Reported measurements

Q: What conventional cell volume has been measured for Mg2B2O5 (P-1, Z = 2, 296 K, diffraction)?
A: 171.3 Å³.

Task: give the experimental result for LuAl10Os2 (Cmcm, Z = 4, 293 K, diffraction).
Answer: conventional cell volume 841 Å³

Q: What conventional cell volume has been measured for CoH16C6N2Cl4 (C2/c, Z = 4, 293 K, diffraction)?
A: 1272 Å³.

Task: give the experimental result for BaMnCO3F2 (P63/m, 16 atoms per cell, diffraction).
Answer: conventional cell volume 207.3 Å³

Q: What conventional cell volume has been measured for Ta2GaNi3 (alloy, P63/mmc, 12 atoms per cell)?
A: 161.8 Å³.

Q: What conventional cell volume has been measured for CuSbMo2O8 (C2/c, 48 atoms per cell, diffraction)?
A: 586.3 Å³.

Task: give the experimental result for Mg2Ba (C14, P63/mmc, Z = 4).
Answer: conventional cell volume 406.3 Å³

Q: What conventional cell volume has been measured for HgS (cinnabar, P3121, 6 atoms per cell)?
A: 141.7 Å³.

Q: What conventional cell volume has been measured for Cr2MgO4 (spinel, Fd-3m, 56 atoms per cell)?
A: 576.3 Å³.

Task: give the experimental result for UPTe (UGeTe type, I4/mmm, 12 atoms per cell).
Answer: conventional cell volume 286.2 Å³

Task: give the experimental result for NiIn (ε, B35, P6/mmm, Z = 3, phase stable below 840 C).
Answer: conventional cell volume 101.6 Å³

Task: give the experimental result for CsCl (NaCl type, Fm-3m, 8 atoms per cell, 843 K, X-ray diffraction).
Answer: conventional cell volume 357.6 Å³

Q: What conventional cell volume has been measured for C9H7IN2O (P-1, 40 atoms per cell, 120 K, diffraction)?
A: 476.5 Å³.

Task: give the experimental result for C10H8N2O3S (P-1, Z = 2, 293 K, diffraction).
Answer: conventional cell volume 478.6 Å³

Q: What conventional cell volume has been measured for NdSb2Pd (P4/nmm, 8 atoms per cell, diffraction)?
A: 191.3 Å³.

Q: What conventional cell volume has been measured for Rb7NbAs4 (Pmn21, Z = 2)?
A: 868.3 Å³.

Task: give the experimental result for Bi2Te3 (rhombohedral tetradymite, R-3m, hexagonal axes, Z = 3, 300 K, hexagonal setting, neutron powder diffraction).
Answer: conventional cell volume 507.8 Å³

Task: give the experimental result for SnMo6Se8 (rhombohedral, R-3, 45 atoms per cell, hexagonal axes).
Answer: conventional cell volume 936.3 Å³

Q: What conventional cell volume has been measured for C9H6DyO7 (P-1, 46 atoms per cell, 293 K, diffraction)?
A: 506.1 Å³.

Task: give the experimental result for YbIn4Ni (Cmcm, 24 atoms per cell, diffraction).
Answer: conventional cell volume 531.5 Å³

Task: give the experimental result for RbNdS2 (R-3m, hexagonal axes, Z = 3, Guinier powder diffraction).
Answer: conventional cell volume 347.9 Å³

Task: give the experimental result for Na2Se (CaF2 type, Fm-3m, 12 atoms per cell).
Answer: conventional cell volume 317.2 Å³

Q: What conventional cell volume has been measured for LiNiO2 (layered H1, rhombohedral, R-3m, hexagonal axes, 12 atoms per cell, powder, hexagonal setting, synchrotron XRD)?
A: 101.5 Å³.

Q: What conventional cell volume has been measured for Tl2WCl6 (Fm-3m, Z = 4, diffraction)?
A: 961.5 Å³.

Task: give the experimental result for C12H18NiO4 (P-1, 35 atoms per cell, 293 K, diffraction).
Answer: conventional cell volume 322.3 Å³

Task: give the experimental result for TbRu4P12 (Im-3, Z = 2, powder XRD).
Answer: conventional cell volume 518.5 Å³

Task: give the experimental result for B12P2 (R-3m, hexagonal axes, 42 atoms per cell, powder X-ray diffraction).
Answer: conventional cell volume 368.4 Å³

Q: What conventional cell volume has been measured for U2Ga8Ru (P4/mmm, 11 atoms per cell, diffraction)?
A: 203.8 Å³.

Q: What conventional cell volume has been measured for Na2SO4 (Fddd, 56 atoms per cell, diffraction)?
A: 701 Å³.

Q: What conventional cell volume has been measured for C12H8Cl2HgN6 (P-1, Z = 1, 298 K, diffraction)?
A: 356.4 Å³.

Task: give the experimental result for VC (fcc, Fm-3m, Z = 4).
Answer: conventional cell volume 70.44 Å³

Task: give the experimental result for Pt (Fm-3m, 4 atoms per cell, diffraction).
Answer: conventional cell volume 58.32 Å³